Simulation summary

r²SCAN run on Li4OCl2 (I4/mmm) finished: ρ_calc = 2.06 g/cm3, energy relative to the most stable decomposition products = 16 meV per atom, E_coh per atom = 3.68 eV atom⁻¹
MS-PBEl run on NaAlHfPbO6 (R3) finished: volume = 12 Å3/atom
r2SCAN+rVV10 with HSE06 band edges run on ordered SiSe1.5S0.5 (Cm), S-site F (F_S) finished: zero-phonon transition energy for electron capture by the q = +1 defect = 1.88 eV, classical NMP barrier (e⁻ capture, initial charge state +1) = 0.03 eV
B3LYP run on Ag2InGaGeO6 (C2) finished: theoretical band-gap energy = 2.4 eV
r²SCAN run on RbSbTeO6 (P312) finished: occupation n_4p per Rb atom = 6.0, occupied Rb 4p band center relative to the valence band maximum = -7.31 eV, occupation n_5s per Sb atom = 0.7, occupied Sb 5s band center relative to the valence band maximum = -7.41 eV, occupation n_5p per Sb atom = 1.1, occupied Sb 5p band center relative to the valence band maximum = -3.90 eV
r2SCAN+U run on Li2MnF6 (P42/mnm) finished: volume = 10 Å3/atom [measured: Li2MnF6 (P-3m1): volume = 10.44 Å³/atom (diffraction)]
r²SCAN run on KLiS (P4/nmm), calculated at 300 K finished: a-axis lattice thermal conductivity = 3.9 W/(m K), b-direction phonon thermal conductivity kph = 3.9 W/(m K), κph ∥ c = 2.3 W/(m K)
MACE-MPA-0 (machine-learned potential) run on Hf4NiPd7Zn4 (P-43m) finished: volume = 16 Å3/atom